DFT results

1. Li$_2$CuSn$_2$ (space group P$\bar{3}$m1, No. 164): DFT (r2SCAN) density 5.57 g/cm³, energy above competing phases 15 meV/atom, cohesive energy 3.02 eV/atom, states at Fermi level 0.26 per eV per atom
2. CaMgSi (space group Pnma, No. 62): DFT (r2SCAN) density 2.25 g/cm³, energy above competing phases -80 meV/atom, cohesive energy 3.33 eV/atom
3. Sr$_3$P$_4$ (space group Fdd2, No. 43): hybrid DFT (HSE06) computed band gap 1.51 eV
4. AgFeO$_3$ (space group Pm$\bar{3}$m, No. 221): DFT (r2SCAN) density 6.73 g/cm³, energy above competing phases 239 meV/atom, cohesive energy 3.91 eV/atom, states at Fermi level 0.75 per eV per atom
5. Na$_2$BiSbS$_4$ (space group Ccc2, No. 37): DFT (r2SCAN) computed least direct gap 1.47 eV
6. Cs2HfCl6 (space group Fm-3m): DD-r²SCANH with spin-orbit coupling computed band gap 7.27 eV; vs observed: optical gap 5.6 eV (powder, photoluminescence excitation maximum of the intrinsic 375 nm emission)
7. LuMnB$_2$ (space group Pnma, No. 62), double counting: fixed, kelvin: 600: PBEsol+DMFT at 600 K with a fixed double counting, paramagnetic paramagnet's gap by DMFT 0.0 eV, mass enhancement by DMFT 2.0, electronic heat capacity coefficient γ by DMFT, per formula unit 6.4 mJ/(mol K²), paramagnet's largest lasting local moment along one axis by DMFT 1.0 μB, largest instantaneous local moment along one axis by DMFT 2.25 μB
8. Pd9Al16 (space group Fm-3m): DFT (r2SCAN) width of the clear window above the lowest plasmon 0.00 eV, width of the hyperbolic range of photon energy 0.00 eV, chroma C* 37, lightness L* 90, redness a* -8, yellowness b* 36
9. CdSb$_2$O$_6$ (space group P2$_1$2$_1$2, No. 18): r²SCAN+rVV10 formation energy -1.44 eV per atom
10. Na$_2$BrCl$_5$ (space group R$\bar{3}$m, No. 166): r²SCAN+rVV10 computed least direct gap 2.51 eV
11. NiVCl6 (space group R3): r²SCAN+U volume 23.9 Å³ per atom
12. Ta (space group Im-3m), -0.75% biaxial strain in the (001) plane: DFT-PBEsol density of states within about 0.2 eV of the Fermi level 1.298 states/eV per atom, mean Fermi velocity 6.155 10⁵ m/s, Drude plasma energy (mean over directions) 9.145 eV, Drude plasma energy (in the basal plane) 9.215 eV, Drude plasma energy (along c) 9.005 eV, resistivity times mean free path, ρλ (mean over directions) 4.111 10⁻¹⁶ Ω m²; vs observed: unstrained Ta (Im-3m): plasma energy 6.2 eV, plasma energy 7.2 eV (295 K, Drude fit)
13. graphite (C) (space group P6$_3$/mmc, No. 194): DFT (LDA) volume 8.5 Å³ per atom; vs observed: volume 8.82 Å³/atom (diffraction)
14. Ag$_4$I$_3$Br (space group I4/mmm, No. 139): r²SCAN+rVV10 density 6.89 g/cm³, energy above competing phases 12 meV/atom, cohesive energy 2.61 eV/atom
15. MnCl$_2$ (space group I$\bar{4}$2d, No. 122): PBE+U lead of the best altermagnetic order over the best other 8.3 meV per magnetic atom, largest altermagnetic splitting 0.06 eV
16. double perovskite Ba$_2$CaMoO$_6$, temperature: 600, bands: hse06, doping: 21: Boltzmann transport at a constant relaxation time (r²SCAN's bands fitted to HSE06's, with spin-orbit coupling) Seebeck coefficient with 10²¹ holes per cm³ at 600 K from the bands alone 230 μV/K, conductivity mass with 10²¹ holes per cm³ at 600 K 2.59 mₑ, complexity factor with 10²¹ holes per cm³ at 600 K 3.7, peak power factor with holes at 600 K for 10 fs 57.5 μW/(cm K²), peak power factor with holes at 600 K for 10 fs along the best axis 57.5 μW/(cm K²), ratio of the best axis's peak power factor with holes at 600 K to the worst axis's at that doping 1.0